The first ionization energy of H is 1312 kJ/mol. Tables give the first ionization energy of He as 2372 kJ/mol. The first ionization energy of the Li atom is 520 kJ/mol. In the gas phase, Be has a first ionization energy of 900 kJ/mol as a free atom. The first ionization energy of B is 801 kJ/mol. The first ionization energy of C is 1086 kJ/mol.